First-principles data

PBE+D3 predicts that tiemannite (HgSe) has an orientation-averaged shear modulus G of 12.5 GPa, a Young's modulus of a randomly oriented polycrystal of 34.4 GPa, a Poisson's ratio of a randomly oriented polycrystal of 0.381, an elastic constant C11 of 56.7 GPa, an elastic constant C12 of 44.3 GPa and an elastic constant C13 of 44.3 GPa. Measurements on it find a shear modulus of 14.8 GPa (isotropic average of measured elastic constants), a Poisson's ratio of 0.361 (isotropic average of measured elastic constants), a C11 of 69 GPa (0 K, 10 MHz ultrasonic pulse-echo) and a C12 of 43.07 GPa (300 K, 10 MHz ultrasonic pulse-echo).

PBE+D3 predicts that C15 TaV2 has an orientation-averaged shear modulus G of 40.2 GPa, a Young's modulus of a randomly oriented polycrystal of 113 GPa, a Poisson's ratio of a randomly oriented polycrystal of 0.411, an elastic constant C11 of 279 GPa, an elastic constant C12 of 179 GPa and an elastic constant C13 of 179 GPa. In the lab, it shows a shear modulus of 47.8 GPa (10 K, resonant ultrasound spectroscopy) and a Poisson's ratio of 0.375 (300 K, resonant ultrasound spectroscopy). In the lab, TaV2 (alloy, Im-3m) shows a Young's modulus of 143.8 GPa (295 K, resonant ultrasound spectroscopy).

optB88-vdW gives sylvite (KCl) an orientation-averaged shear modulus G of 10.7 GPa, a Young's modulus of a randomly oriented polycrystal of 27.3 GPa, a Poisson's ratio of a randomly oriented polycrystal of 0.277, an elastic constant C11 of 51.0 GPa, an elastic constant C12 of 5.1 GPa and an elastic constant C13 of 5.1 GPa. As measured, it has a shear modulus of 10.2 GPa (polycrystal, 99% dense), a Young's modulus of 24 GPa (single crystal, 298 K, forged), a Poisson's ratio of 0.259 (298.15 K), a C11 of 40.69 GPa (cubic, single crystal, 298 K) and a C12 of 6.9 GPa (sylvite, single crystal, 298 K).

PBE+U predicts that CsMnBr3 (P6_3/mmc) has an orientation-averaged shear modulus G of 3.48 GPa, a Young's modulus of a randomly oriented polycrystal of 9.45 GPa, a Poisson's ratio of a randomly oriented polycrystal of 0.357, an elastic constant C11 of 19.1 GPa, an elastic constant C12 of 6.9 GPa and an elastic constant C13 of 3.9 GPa.